DFT results

With LDA, we obtain for the beryllium copper aluminum telluride Be2CuAlTe4 (I-42m) a m_h* (harmonic average over directions) of 0.279 mₑ. Calculations on NdSbO4 (P21/c) with r²SCAN yield a Pugh ratio (K/G) of 4.14, a longitudinal wave velocity of 5.50 km/s, a transverse sound velocity of 2.35 km/s, a Debye sound velocity v_D of 2.66 km/s, a θ_D of 334 K and a minimum lattice thermal conductivity of 1.0 W m⁻¹ K⁻¹. Calculations on the La-Co-Ni compound La4CoNi3 (Pmm2) with r²SCAN yield a volume scaling exponent of the magnetic moment of 2.07 and a B of 48.5 GPa. With r²SCAN, we obtain for beta-TiAl2O5 (Cmcm) a strongest IR peak position of 578 cm⁻¹, an absolute infrared intensity of the most intense band of 2301 km/mol, an infrared intensity sum of 8660 km/mol and a highest polar LO phonon frequency of 957 cm⁻¹. Calculations on Al2Rb2Si3O10 (Fdd2) with r²SCAN yield a 2p-projected electron count per O site in the occupied bands of 5.2 and an occupied O 2p band centre relative to the VBM of -2.25 eV. Calculations on the titanium niobium silicide TiNb2Si6 (C222) with r²SCAN yield an average interband dielectric loss factor ε″ over the 800–2500 nm band of 20. With r²SCAN, we obtain for the Sr-Co-Al compound SrCoAl4 (Pmma) a single-crystal elastic constant C11 of 135 GPa, a single-crystal elastic constant C12 of 59.4 GPa, a single-crystal elastic constant C13 of 22.9 GPa, a single-crystal elastic constant C22 of 142 GPa, a single-crystal elastic constant C23 of 39.3 GPa and a single-crystal elastic constant C33 of 83.1 GPa. With r²SCAN+rVV10, we obtain for the potassium calcium iodide K6CaI8 (Fm-3m) an energy offset between the first and second valence bands of 0.00 eV. With r²SCAN, we obtain for In6N3PAs2 (P31m) (at a pressure of 4 GPa) a frequency of the lowest Γ-point optical mode (negative values denote imaginary frequencies) of 49.04 cm⁻¹. Measurements on ZrO2 (P42/nmc) find a volume of 11.13 Å³/atom (diffraction). Calculations on tetragonal ZrO2 with r²SCAN+D3 yield an atomic volume of 11 A^3/atom. With mBEEF, we obtain for the sodium indium bismuth iodide Na2InBiI6 (R3) an electron effective mass of 0.85 mₑ. Calculations on S vacancy in KCu4AsS4 (P21) (site 2a at 0.34 0.44 0.95) with r²SCAN with HSE06 band edges (remark: further charges may be stable) yield a charge-state transition level (0/+) referenced to the VBM of 0.86 eV and a donor ionization energy (0/+) of 1.39 eV. With r²SCAN+rVV10 with HSE06 band edges, we obtain for a film of Ru(0001) on La2Pd2O5(110) (remark: this method failed a lab check: a barrier's change between two metals on one substrate) an E_c − E_F at the interface of 0.81 eV and an E_F − E_v at the interface of 2.05 eV. Calculations on Im-3m Mo(100) on I-42m Zr3GeO8(001) with r²SCAN+rVV10 with HSE06 band edges (remark: this method failed a lab check: a barrier's change between two metals on one substrate) yield an E_c − E_F at the interface of 1.45 eV and an E_F − E_v at the interface of 4.27 eV. Calculations on the scandium molybdenum nitride ScMo2N3 (P3m1) with r²SCAN yield a net magnetic moment μ of 0.0 μB/atom. Calculations on Al2BaSb2O7 (R32) with r²SCAN yield a position of the strongest Raman peak of 433 cm⁻¹, a percent area of the most intense Raman band of 26, a Raman efficiency (strongest line) of 100 ×10⁻⁹ per cm per sr, a Raman scattering efficiency integrated over the whole spectrum of 380 ×10⁻⁹ per cm per sr and an average ion-clamped dielectric constant of 3.26. Calculations on AgGeNH3I3 (Cc) with HSE06 yield a calculated energy band gap of 2.1 eV. Calculations on C24H18N4 (P-1) with r²SCAN+rVV10 yield a distance between the nearest carbon and hydrogen atoms of 1.08 angstrom, a distance between the nearest carbon and nitrogen atoms of 1.29 angstrom and a C–C nearest-neighbor distance of 1.39 angstrom. With r²SCAN, we obtain for the Ba-Au-Zn compound BaAu2Zn3 (P6/mmm) an atomic volume of 21 A^3/atom. With r²SCAN, we obtain for the calcium zirconium sulfide CaZr4S8 (C2/m) a formation energy from the elements of -1.9 eV per atom. Calculations on the mercury platinum selenide HgPt2Se3 (P-3m1) with r²SCAN yield a single-crystal elastic constant C11 of 124 GPa, a single-crystal elastic constant C12 of 49.4 GPa, a single-crystal elastic constant C13 of 39.7 GPa, a single-crystal elastic constant C33 of 74.0 GPa, a single-crystal elastic constant C44 of 13.5 GPa and a single-crystal elastic constant C14 of 4.7 GPa. With r²SCAN, we obtain for a (110) slab of tantalum phosphide Ta2P (Pnnm) (Ta termination above Ta and, on the other side, Ta termination above Ta and P) an average surface energy of 2.57 J/m² and a mean tensile surface stress τ (in-plane average) of 2.1 N/m. With r²SCAN+rVV10, we obtain for La6P3Se2S (C2/m) a single-crystal elastic constant C44 of 78.5 GPa, a single-crystal elastic constant C55 of 36.8 GPa, a single-crystal elastic constant C66 of 32.2 GPa, a single-crystal elastic constant C15 of 22.1 GPa, a single-crystal elastic constant C25 of -11.6 GPa and a single-crystal elastic constant C35 of -8.5 GPa. Calculations on the (001) surface of LaZrCu (Cmcm) (9.9 Å film) with r²SCAN yield a specific surface energy of 1.2 J/m². With r²SCAN, at 300 K with vibrations, we obtain for the yttrium aluminum nitride Y3AlN (Pm-3m) a r2SCAN volume at 300 K including vibrational effects of 21.90 A^3/atom. Calculations on Sr2ZnSbP (Cmc21) with HSE06+SOC yield a thermopower S (undoped, a direction, 300 K) of 705 uV/K, a thermopower S (undoped, a direction, 600 K) of 362 uV/K, a thermopower S (undoped, a direction, 900 K) of 252 uV/K, an undoped thermopower at 300 K with ∇T along b of 785 uV/K, an undoped thermopower at 600 K with ∇T along b of 510 uV/K and an undoped thermopower at 900 K with ∇T along b of 397 uV/K. Calculations on the lithium sulfide Li2S2 (P42/mnm) with HSE06 yield a calculated energy band gap of 2.8 eV. Calculations on electron transport in Lu2O2S (P-3m1) with r²SCAN+SOC yield a S (600 K, doping 1e+18 cm⁻³) of -618 uV/K, a S (600 K, doping 1e+19 cm⁻³) of -421 uV/K, a S (600 K, doping 1e+20 cm⁻³) of -230 uV/K and a S (600 K, doping 1e+21 cm⁻³) of -82 uV/K. Calculations on the barium palladium selenide BaPd2Se4 (P21/m) with r²SCAN+rVV10 yield an electron effective mass of 0.68 mₑ. Calculations on the niobium iron silicide Nb2Fe3Si (P63/mmc) with r²SCAN+SOC yield a Nb orbital moment for magnetization along the a axis of -0.002 μ_B. Calculations on a Zr substitutional on In in indium sulfide In2S3 (I41/amd) (site multiplicity 16, Wyckoff letter h, frac. coords 0 0.02 0.67) with HSE06 (remark: further charges may be stable) yield a charge-state transition level (0/+) referenced to the VBM of 1.85 eV and a donor ionization energy (0/+) of 0.02 eV. Calculations on the vanadium iron germanide V2Fe3Ge2 (R3m) (temp. 300 K) with r²SCAN yield a cubic anharmonic force as a percentage of the harmonic force at classical thermal displacements of 12, a percentage contribution of four-phonon processes to the scattering of heat-carrying phonons of 3 and a tunnelling contribution as a percentage of thermal conductivity of 1.